We ran an estimate of Ce³⁺'s light (PBEsol ΔSCF and a learned potential's force constants, scaled to measurement) on GdNaCl4 [P-1] and found that its estimated Ce³⁺ 5d–4f photoluminescence (PL) energy is 3.55 eV.